According to HSE06, W2IrNiCu2Al2 [P-4m2, tetragonal] (constrained to the Ti2IrNiCu2Al2 lattice) has a calculated band gap Eg of 0.0 eV. According to HSE06, ordered GaAs0.75Sb0.25 [I-42m, tetragonal] has a calculated band gap Eg of 1.0 eV. When GaAs0.75Sb0.25 (alloy, F-43m) is measured, the band gap is 1.08 eV (film, 300 K, photoemission). According to HSE06, KSnF3 [P-1, triclinic] has a calculated band gap Eg of 4.3 eV. At the PBE0 level, YAB (YAl3(BO3)4) [R32, rhombohedral] shows a calculated band gap Eg of 8.2 eV. Experimentally, it has an optical gap of 7.5 eV (ultraviolet transmission cutoff). According to revPBE0, LiNbIrTl [F-43m, cubic] has a calculated band gap Eg of 2.0 eV. According to HSE06, Cs2TlAlF6 [Fm-3m, cubic] has a calculated band gap Eg of 6.8 eV. According to r²SCAN, BeSiN2 [I-42d] has a calculated band gap Eg of 5.6 eV. According to HSE06, SnTe [Pnma, orthorhombic] has a calculated band gap Eg of 0.7 eV. Experimentally, SnTe (NaCl type, Fm-3m) has a band gap of 0.3 eV.